First-principles data

At the r²SCAN level, monoclinic cobalt chromium rhodium selenide CoCrRhSe$_{4}$ [Cm] shows a net magnetization of 0.58 μB per atom.

At the HSE level, N on the Te site (N$_{Te}$) in monoclinic Cu$_{2}$CdSnTeSe$_{3}$ [Cm] shows an acceptor level (-1/0) above E$_{v}$ of 0.04 eV and an acceptor level (-1/0) below E$_{c}$ of 0.56 eV.

At the SevenNet-l3i5 (machine-learned potential) level, tetragonal manganese iron lead silicide Mn$_{4}$Fe$_{2}$PbSi [P$\bar{4}$m2] (remark: doubtful: it relaxed to a cell whose proportions differ from the given one's by over 8%) shows a mean atomic volume of 13.0 A^3/atom.

At the r²SCAN with HSE06 band edges level, a vacancy on the Ge sublattice (V$_{Ge}$) in ternary skutterudite Ge$_{3}$Ir$_{2}$S$_{3}$ (site 18f at 0.02 0.18 0.34) shows a zero-phonon line energy E$_{ZPL}$ for capture of an electron by the defect with charge -1 of 0.93 eV, a relaxation energy for electron capture in charge state -1 of 0.12 eV, an average phonon energy for electron capture in charge state -1 of 31 meV, a Huang–Rhys factor (lower bound) for electron capture in the -1 charge state of 3.9, a classical NMP barrier (e⁻ capture, initial charge state -1) of 1.37 eV and a PL band maximum ħω_max for radiative capture of a CBM electron in charge state -1 of 0.81 eV.

At the r²SCAN + SOC level, n-type carriers in monoclinic mercury zinc telluride HgZn$_{2}$Te$_{3}$ [Cc] shows a (PF/τ)_max (600 K, abs(S) ≥ 100 μV/K) of 2.7 ×10¹⁰ W/(m K² s).

According to r²SCAN, orthorhombic strontium platinum germanide SrPt$_{5}$Ge$_{2}$ [Immm] has a ΔE$_{f}$ of -0.67 eV/atom.

According to r²SCAN, CrNpOS2 [C2/m] has a K$_{0}$ of 112 GPa.

According to r²SCAN+U, the (110) surface plane of tetragonal magnesium titanium oxide MgTi$_{2}$O$_{4}$ [I4$_{1}$/a] (terminated by half a plane of Mg over O, from the bulk band edges) has a surface ionization energy of 4.08 eV.

According to r²SCAN, hexagonal Pt-Zr-In compound Pt$_{2}$ZrIn [P6$_{3}$/mmc] has an unscreened intraband plasma energy of 4.43 eV, a minimum Drude plasma frequency over polarization directions of 3.68 eV, a lowest bulk plasmon energy of 12.73 eV, a solar-weighted absorptance of an optically thick sample of 51 %, a daylight transmission at 10 nm thickness of 28 % and a hyperbolic window width of 0.00 eV.

At the r²SCAN+U level, monoclinic MgCoP$_{4}$O$_{12}$ [C2/c] shows a ratio of bulk modulus to shear modulus of 1.58, a v$_{l}$ of 6.39 km s⁻¹, a v$_{t}$ of 3.74 km s⁻¹, a v$_{m}$ of 4.15 km s⁻¹, a θ$_{D}$ of 542 K and a κ$_{ph}$,min of 1.5 W/mK.

At the r²SCAN+D3(BJ) level, the (100) surface plane of tetragonal In$_{2}$AlNAs$_{2}$ [I$\bar{4}$m2] (5.9 Å film) shows a surface EA of 4.54 eV.

According to r²SCAN+rVV10, C5H6ClN3O2 [P-1] has a ratio of bulk modulus to shear modulus of 1.95, a v$_{l}$ of 3.87 km s⁻¹, a v$_{t}$ of 2.13 km s⁻¹, a v$_{m}$ of 2.38 km s⁻¹, a θ$_{D}$ of 330 K and a κ$_{ph}$,min of 0.98 W/mK.

According to r²SCAN with HSE06 band edges, a vacancy on the Ta sublattice (V$_{Ta}$) in rhombohedral sodium barium tantalum oxide NaBa$_{3}$TaO$_{6}$ [R$\bar{3}$c] (remark: further charges may be stable) has a zero-phonon line energy E$_{ZPL}$ for capture of an electron by the defect with charge -4 of 2.54 eV, a relaxation energy for electron capture in charge state -4 of 0.74 eV, an average phonon energy for electron capture in charge state -4 of 39 meV, a Huang–Rhys factor (lower bound) for electron capture in the -4 charge state of 19.0, a classical NMP barrier (e⁻ capture, initial charge state -4) of 1.09 eV and a PL band maximum ħω_max for radiative capture of a CBM electron in charge state -4 of 1.80 eV.

According to PET-OMAD-S (machine-learned potential), trigonal Ba-Al compound Ba$_{3}$Al$_{2}$ [P$\bar{3}$m1] has a min. optical phonon freq. at Γ (imag. as negative) of 52.32 cm⁻¹.

According to r²SCAN, cubic Y$_{4}$SiS$_{3}$ [Pm$\bar{3}$m] has a ΔE$_{f}$ of -1.98 eV/atom.

According to mBEEF, EuAgTeF [P4/nmm] (+3% uniaxial strain along [110]) has a maximum atom-resolved spin moment of 6.764 Bohr magnetons, a strain energy of 2.620 meV per atom and a uniaxial tensile stress (negative in compression) of 1.290 GPa.

At the r²SCAN level, orthorhombic Pd-Ag-Zn compound Pd$_{14}$AgZn [Amm2] shows a density of states at the Fermi level of 1.03 per eV per atom.

At the r²SCAN+rVV10 level, triclinic C$_{14}$H$_{24}$LiP [P$\bar{1}$] shows a hole effective mass at 27° from the normal to the bc plane of 8.5 mₑ and a hole effective mass at 20° from the c axis of 24 mₑ.

According to r²SCAN, tetragonal Hf-V-Ru compound HfV$_{4}$Ru$_{5}$ [P4/mmm] has a Hf-5d N(E$_{F}$) per eV per Hf atom of 0.74, a V-3d N(E$_{F}$) per eV per V atom of 1.24 and a Ru-4d N(E$_{F}$) per eV per Ru atom of 0.54.

At the GGA-PBEsol level, Co3IrGa4 [Im-3m] shows a ΔE$_{f}$ of -0.31 eV/atom.

At the r²SCAN+rVV10 level, monoclinic titanium niobium selenide TiNbSe$_{4}$ [C2/m] shows a number of electrons in occupied 3d states per Ti atom of 2.7, a barycentre of the filled part of the Ti 3d band referenced to the Fermi energy of -2.96 eV, a number of electrons in occupied 4d states per Nb atom of 4.0, a number of electrons in occupied 4p states per Se atom of 4.4 and a barycentre of the filled part of the Se 4p band referenced to the Fermi energy of -3.32 eV.

At the r²SCAN level, orthorhombic Ta-Pt compound TaPt [Pmma] (remark: metallic, and in good metals electrons carry most of the heat) shows an electronic thermal conductivity LσT at 300 K (Wiedemann–Franz) of 33 W/mK, a ratio of bulk modulus to shear modulus of 2.32, a v$_{l}$ of 4.64 km s⁻¹, a v$_{t}$ of 2.43 km s⁻¹, a v$_{m}$ of 2.71 km s⁻¹, a θ$_{D}$ of 319 K and a κ$_{ph}$,min of 0.82 W/mK.

At the r²SCAN + SOC level, hole-type charge carriers in monoclinic barium palladium sulfide BaPd$_{2}$S$_{4}$ [P2$_{1}$/m] (remark: The undoped crystal's own electrons and holes change the coefficient by 10 μV/K or more up to 10¹⁸ per cm³ at 900 K, and the second set's often at heavier doping and lower temperature too. Those values hang on the gap, and on giving electrons and holes the same relaxation time. r2SCAN usually makes a gap too narrow. HSE06 gives these bands a gap of 1.78 eV) shows a Seebeck coefficient (1e+18 cm⁻³ doping, 600 K) of 739 uV/K, a Seebeck coefficient (1e+19 cm⁻³ doping, 600 K) of 541 uV/K, a Seebeck coefficient (1e+20 cm⁻³ doping, 600 K) of 343 uV/K and a Seebeck coefficient (1e+21 cm⁻³ doping, 600 K) of 151 uV/K.

At the r²SCAN+rVV10 level, C11H9Cl2N3O [P-1] shows an electron band mass of 14.00 mₑ.

According to r²SCAN+rVV10, orthorhombic C$_{7}$H$_{5}$Br$_{2}$NO [P2$_{1}$2$_{1}$2$_{1}$] has a hole effective mass along [001] of 4.9 mₑ, an effective mass of holes in the a direction of 6.8 mₑ and a b-axis hole effective mass of 10 mₑ.

At the r²SCAN level, orthorhombic Ba-La-Au compound BaLaAu$_{3}$ [Cmcm] shows a volume-normalized absorption cross section of a small nanosphere in water (400–700 nm) of 27 μm²/μm³ and a volume-normalized absorption cross section of a small nanosphere in water (700–1350 nm) of 7.6 μm²/μm³.

At the r²SCAN+rVV10 level, monoclinic strontium protactinium neptunium sulfide Sr$_{2}$PaNpS$_{6}$ [P2$_{1}$/c] shows an energy above hull (E$_{hull}$) of 5 meV per atom, an E$_{coh}$ per atom of 5.57 eV/atom, a mass density of 5.24 g/cm3 and a formation enthalpy with spin-orbit coupling of -2.149 eV/atom.

At the r²SCAN level, monoclinic TeO$_{2}$ [C2] shows a position of the strongest Raman peak of 522 cm⁻¹, a % of total integrated Raman intensity in the dominant peak of 36, a Raman scattering efficiency of the most intense mode of 700 ×10⁻⁹ per cm per sr, a differential Raman cross section per unit volume summed over all lines of 2000 ×10⁻⁹ per cm per sr and an average electronic contribution to the dielectric constant of 4.49. Experiment gives TeO2 (alpha, tetragonal paratellurite, P41212) an electronic permittivity of 5.38 (single crystal, along c, 300 K, FT-IR reflectance).

According to r²SCAN+rVV10, Pnma Nb2C(100) on Fm-3m Rh2P(111) has a W$_{sep}$ of 3.98 J m⁻², a d$_{min}$ (film–substrate) of 2.09 angstrom and a contact potential difference of -1.15 eV.

According to r²SCAN+rVV10, triclinic C$_{20}$H$_{18}$CdN$_{2}$O$_{10}$ [P$\bar{1}$] has a C45 of -3.0 GPa, a C46 of -2.3 GPa and a C56 of 1.9 GPa.

At the r²SCAN level, tetragonal Pd-Ti-Al compound Pd$_{2}$TiAl [P4/mmm] shows a mean combined spin moment of each Ti atom and the polarization it induces of 0.96 Bohr magnetons.

At the r²SCAN level, cubic NaBaBiHfO$_{6}$ [F$\bar{4}$3m] shows a mean atomic volume of 14.3 A^3/atom.